Calculations on the lead 4f7/2 core state in cubic Pb7SnTe8 [Fm-3m, cubic] with hybrid DFT (HSE06) yield a BE relative to the VBM of 136.18 eV.

Calculations on orthorhombic Y11Ni4Al9 [Cmmm, orthorhombic] with DFT (r2SCAN) yield a D_calc of 4.67 g/cm³, an energy relative to competing phases of 7 meV/atom, an atomization energy per atom of 4.51 eV per atom and a N(EF) of 0.46 per eV per atom.

With DFT (r2SCAN), we obtain for HfTaTc2 [Fm-3m] a compression modulus of 233 GPa.

Calculations on tetragonal LaAuN [I4/mmm, tetragonal] with hybrid DFT (HSE06) yield a theoretical band gap Eg of 0.4 eV.

Calculations on orthorhombic Ir2CuAl8 [Immm, orthorhombic] with DFT (r2SCAN) yield an unscreened Drude plasma energy of 3.42 eV, a lowest unscreened intraband plasma energy over electric-field directions of 2.64 eV, a lowest plasmon energy of 18.77 eV, a solar absorptance of an opaque sample of 43 %, a daylight transmittance of a 10 nm film of 17 % and a hyperbolic window width of 0.00 eV.

With r2SCAN+rVV10, we obtain for amorphous Nb51Ti49 oxide (remark: a learned potential made the glass) an ε∞ of 5.19 and a static dielectric constant ε0 of 30.8.

With DFT (PBEsol), we obtain for rhombohedral Al2CO (aluminum monoxycarbide) [R-3m, rhombohedral] (biaxial ε∥ = +0.75%, (10-10) plane) a lowest Γ-point phonon frequency excluding acoustic modes (imaginary reported as negative) of 145.3 cm⁻¹, an average κL at 300 K of 13.06 W/(m·K), a phonon thermal conductivity κph in the plane normal to c at 300 K of 13.80 W/(m·K), a lattice thermal conductivity κL along c at 300 K of 11.58 W/(m·K) and an average κL at 300 K (isotopically pure) of 13.07 W/(m·K).

Calculations on monoclinic AcIrH4 [C2/c, monoclinic] with DFT (r2SCAN) yield an atomic volume of 12 Å³/atom.

With r2SCAN+rVV10, we obtain for monoclinic NaAsSe3 [P2_1, monoclinic] an E above hull of 93 meV/atom, an atomization energy per atom of 2.88 eV per atom and a D_calc of 4.13 g/cm³.

With r2SCAN + spin-orbit coupling, we obtain for zinc-blende cadmium selenide (remark: The undoped crystal's own electrons and holes change the coefficient by 10 μV/K or more up to 10¹⁸ per cm³ at 900 K, and the second set's often at heavier doping and lower temperature too. Those values hang on the gap, and on giving electrons and holes the same relaxation time. r2SCAN usually makes a gap too narrow. HSE06 gives these bands a gap of 1.39 eV) an intrinsic Seebeck coefficient at 600 K with DOS scattering of -785 μV/K and an intrinsic Seebeck coefficient at 900 K with DOS scattering of -515 μV/K.

In the lab, Cu on CdS shows a Schottky barrier for electrons of 0.5 eV (300 K). Calculations on a film of Cu on CdS(10-10) with r2SCAN with HSE06 band edges (remark: this method failed a lab check: a barrier's change between two contacts on one III–V crystal; this method failed a lab check: a barrier's change between two nitrides or other such compounds on Si or Ge) yield an electron injection barrier of 0.19 eV and a hole injection barrier of 1.97 eV.

Calculations on tetragonal SrAg6Si2 [P4/mmm, tetragonal] with DFT (r2SCAN) yield a heat of formation of -0.2 eV per atom.

Calculations on hexagonal Ni3GaTeSe [P6_3mc, hexagonal] with DFT (r2SCAN) yield an atomic volume of 18 Å³/atom.

With r2SCAN+rVV10 shifted to the HSE06 gap, we obtain for rhombohedral KLiB2Br8 [R-3, rhombohedral] a direct absorption edge (α = 1 μm⁻¹) of 6.00 eV, a theoretical absorption onset energy minus bandgap of 0.05 eV, a direct absorption edge (α = 10 μm⁻¹) of 6.37 eV, an absorption coefficient at 589 nm from direct transitions of 0.00 per μm and a photovoltaic efficiency limit of a 0.5 μm film from direct optical transitions of 0.0 %.

With hybrid DFT (HSE06), we obtain for a CdS(110) [F-43m]/BeTe(110) [F-43m] stack (remark: this method missed its lab check) an Ec(CdS) - Ec(BeTe) of -1.75 eV.

When CaIrO3 (Cmcm) is measured, a = 3.135, b = 9.876, c = 7.295 Å (2 K, diffraction, on the paper's own axes). With DFT (PBEsol), we obtain for orthorhombic CaIrO3 (calcium iridate) [Cmcm, orthorhombic] a cell parameter a of 3.172 Å, a lattice parameter b of 9.682 Å and a lattice constant c of 7.248 Å.

With DFT (r2SCAN), we obtain for monoclinic La2IrCu2 [C2/m, monoclinic] a number of electrons in occupied 5d states per La atom of 2.2, a La 5d-band center vs. EF (occupied states) of -2.31 eV, a number of electrons in occupied 4f states per La atom of 0.2, a La 4f-band center vs. EF (occupied states) of -1.98 eV, a number of electrons in occupied 5d states per Ir atom of 8.1 and an Ir 5d-band center vs. EF (occupied states) of -2.48 eV.

Calculations on tetragonal La2Pt2Te [I4/mmm, tetragonal] with r2SCAN+rVV10 yield an interband imaginary permittivity ε″ at 3 eV of 9.6 and an interband imaginary permittivity ε″ at 5 eV of 12.

Calculations on Sb_Si in orthorhombic Ba2AgSi3 [Fddd, orthorhombic] (16f site at (0.12, 0.47, 0.12), most favorable growth conditions for the defect) with r2SCAN with HSE06 band edges yield a formation energy with the Fermi level at midgap of 0.70 eV.

With DFT-LDA, we obtain for rhombohedral Mg2Fe3Al [R-3m, rhombohedral] a heat of formation of 0.0 eV per atom.

Calculations on V_Ti⁰ (next to 6 Ga, 2 Ti and 4 Zn) in monoclinic Ti5Zn2Ga5 [C2/m, monoclinic] (36-atom cell, chemical potentials of the pure elements) with hybrid DFT (HSE06) (remark: doubtful: it includes the strain energy of another functional's geometry) yield a formation energy of 2.2 eV.

Calculations on monoclinic KTl3Cu4O4 [C2, monoclinic] with r2SCAN+U yield a D_calc of 7.00 g/cm³ and an energy relative to competing phases of 15 meV/atom.

Calculations on orthorhombic ErVB4 [Pbam, orthorhombic] with DFT (r2SCAN) yield a 450 nm reflectance of 45 %, a 550 nm reflectance of 47 %, a 633 nm reflectance of 47 % and a 650 nm reflectance of 48 %.

Calculations on orthorhombic BaPdP2 [Amm2, orthorhombic] with r2SCAN+rVV10 yield a heat of formation of -0.9 eV per atom.

Calculations on orthorhombic KLiCu2Cl4 [I222, orthorhombic] with r2SCAN+rVV10 yield a Li quadrupolar coupling constant CQ (absolute value) of 0.024 MHz, a highest ν_NQR(Li) of 0.012 MHz, a Vzz at the Cu nucleus of -7.87 ×10²¹ V/m², a (Vxx − Vyy)/Vzz at the Cu site of 0.34, a Cu quadrupolar coupling constant CQ (absolute value) of 41.9 MHz and a highest ν_NQR(Cu) of 21.3 MHz.

With r2SCAN with HSE06 band edges, we obtain for V_Ga in cubic Ga7AlAs8 [F-43m, cubic] (Wyckoff position 4a at (0, 0, 0), chemical potentials most favourable to the defect) a formation energy at the VBM for charge state -2 of 3.94 eV and a formation energy at the VBM for charge state -3 of 4.71 eV.

Calculations on tetragonal Ca2Ni4GaP3 [P-4m2, tetragonal] with DFT (r2SCAN) yield a Vzz at the Ca nucleus of -1.20 ×10²¹ V/m², a (Vxx − Vyy)/Vzz at the Ca site of 0.85, a Ca quadrupolar coupling constant CQ (absolute value) of 1.19 MHz, a highest ν_NQR(Ca) of 0.235 MHz, a Vzz at the Ga nucleus of -8.85 ×10²¹ V/m² and a (Vxx − Vyy)/Vzz at the Ga site of 0.00.

With r2SCAN+rVV10, we obtain for orthorhombic La2GeBi [Cmcm, orthorhombic] a minimum Ge–Ge interatomic distance of 2.92 Å and a closest La–Bi contact distance of 3.18 Å.

Calculations on glassy (HfO2)0.408(Al2O3)0.197(SiO2)0.276(Y2O3)0.118 with r2SCAN+rVV10 (remark: a learned potential made the glass; this method failed its lab check; its conductivities tend to be low) yield a vibrational thermal conductivity at 100 K in the Allen–Feldman model of 0.380 W/(m·K), a vibrational thermal conductivity at 150 K in the Allen–Feldman model of 0.534 W/(m·K), a vibrational thermal conductivity at 200 K in the Allen–Feldman model of 0.648 W/(m·K), a vibrational thermal conductivity at 250 K in the Allen–Feldman model of 0.731 W/(m·K), a vibrational thermal conductivity at 400 K in the Allen–Feldman model of 0.871 W/(m·K) and a vibrational thermal conductivity at 500 K in the Allen–Feldman model of 0.917 W/(m·K).

Calculations on rhombohedral Sr3P [R-3m, rhombohedral] with r2SCAN+rVV10 yield an interband imaginary permittivity ε″ at 3 eV of 3.9 and an interband imaginary permittivity ε″ at 5 eV of 3.2.

With r2SCAN+rVV10, we obtain for orthorhombic Se2Br2 (diselenium dibromide) [Aea2, orthorhombic] an electron density-of-states effective mass of 1.7 m0, an effective density of states at the conduction band edge at 300 K of 5.5e+19 per cm³, an energy offset of the second conduction band from the first of 0.00 eV, an effective mass (holes) of 1.6 m0, a mdh* of 6.7 m0 and a valence band effective density of states Nv at 300 K of 4.3e+20 per cm³.

Calculations on orthorhombic Ca2AgIn5 [Cmcm, orthorhombic] with DFT (r2SCAN) yield an interband imaginary permittivity ε″ at 0.5 eV of 45, an interband imaginary permittivity ε″ at 0.75 eV of 48, an interband imaginary permittivity ε″ at 1 eV of 49, an interband imaginary permittivity ε″ at 1.25 eV of 36, an interband imaginary permittivity ε″ at 1.5 eV of 39 and an interband imaginary permittivity ε″ at 2 eV of 27.